Values from experiment

[experimental] DyCo2Si2 (I4/mmm, 10 atoms per cell, diffraction): volume of the unit cell = 151 Å³
[experimental] H7C3SO (P-1, Z = 2, 293 K, diffraction): volume of the unit cell = 238.2 Å³
[experimental] Rb4Au7Sn2 (R-3m, hexagonal axes, 39 atoms per cell, single crystal, single-crystal X-ray diffraction): volume of the unit cell = 1165 Å³
[experimental] Ba(CuSb)2 (I4/mmm, Z = 6, powder XRD): volume of the unit cell = 703 Å³
[experimental] ZnGa2Se4 (alloy, I-42m, 14 atoms per cell, powder X-ray diffraction): volume of the unit cell = 333.1 Å³
[experimental] HfCu2Te3 (C2/m, 24 atoms per cell, diffraction): volume of the unit cell = 586 Å³
[experimental] CoTe (NiAs type (B8), P63/mmc, Z = 2): volume of the unit cell = 70.73 Å³
[experimental] NH13CdC6O9 (P21, Z = 2, 298 K, diffraction): volume of the unit cell = 542.3 Å³
[experimental] Hg2Cu2F6S (Fd-3m, Z = 8, diffraction): volume of the unit cell = 1237 Å³
[experimental] ThSe (NaCl type, Fm-3m, Z = 4, X-ray diffraction): volume of the unit cell = 202.2 Å³
[experimental] CaH12C6S2N4O9 (P-1, Z = 2, 298 K, diffraction): volume of the unit cell = 683 Å³
[experimental] TbOF (rhombohedral, R-3m, hexagonal axes, 18 atoms per cell): volume of the unit cell = 244.7 Å³
[experimental] BaGa12O19 (magnetoplumbite, P63/mmc, 64 atoms per cell): volume of the unit cell = 674.2 Å³
[experimental] PbFI (P4/nmm, 6 atoms per cell, single crystal, single-crystal diffraction): volume of the unit cell = 158 Å³
[experimental] BaNd2CuO5 (P4/mbm, 18 atoms per cell, diffraction): volume of the unit cell = 261.4 Å³
[experimental] Ba3AlS4Br (Pnma, Z = 4, 296 K, diffraction): volume of the unit cell = 1002 Å³
[experimental] OsTe2 (pyrite, Pa-3, 12 atoms per cell): volume of the unit cell = 261.8 Å³
[experimental] CaWO4 (tetragonal, I41/a, Z = 4): volume of the unit cell = 314.4 Å³
[experimental] C4Cl2O3 (Pbca, 72 atoms per cell, 150 K, diffraction): volume of the unit cell = 1142 Å³
[experimental] Zn (hcp, P63/mmc, 2 atoms per cell, 298 K): volume of the unit cell = 30.43 Å³
[experimental] ZrI3 (P63/mcm, 8 atoms per cell, diffraction): volume of the unit cell = 302.3 Å³
[experimental] ZnC6PO6N3H10 (P-1, Z = 2, 100 K, diffraction): volume of the unit cell = 514.2 Å³
[experimental] La(SbO3)3 (Cmcm, Z = 4, single crystal, 293 K, single-crystal X-ray diffraction): volume of the unit cell = 689.1 Å³
[experimental] RbSmS2 (R-3m, hexagonal axes, 12 atoms per cell, 293 K, diffraction): volume of the unit cell = 340.1 Å³
[experimental] C5H7 (Fdd2, Z = 16, 120 K, diffraction): volume of the unit cell = 1675 Å³
[experimental] TaS2 (1T, P-3m1, Z = 1, subcell, modified by charge density waves): volume of the unit cell = 57.4 Å³
[experimental] Au6Hg5 (hexagonal, P63/mcm, Z = 2, in equilibrium with Au3Hg, Guinier X-ray diffraction): volume of the unit cell = 428.8 Å³
[experimental] Ba3PbO (Pm-3m, Z = 1, diffraction): volume of the unit cell = 162.7 Å³
[experimental] CsHS (I4/m, Z = 8, powder diffraction): volume of the unit cell = 607.1 Å³
[experimental] Be2Cr (C14, P63/mmc, Z = 4): volume of the unit cell = 111 Å³
[experimental] Be2SiO4 (R-3, hexagonal axes, 126 atoms per cell, diffraction): volume of the unit cell = 1116 Å³
[experimental] Rb2Mg2(SO4)3 (langbeinite, P213, Z = 4): volume of the unit cell = 1002 Å³